DFT results

Task: estimate the PBE result for CsNi2Sn6 (P4/mbm).
Answer: average volume per atom 27.9 Å³/atom

As measured, unstrained GeO2 (P42/mnm) has a volume of 9.21 Å³/atom (diffraction).
Task: estimate the CHGNet 0.3.0 (machine-learned potential) result for rutile GeO2 (P42/mnm) (-3.6% biaxial strain in the (001) plane).
Answer: average volume per atom 9.3 Å³/atom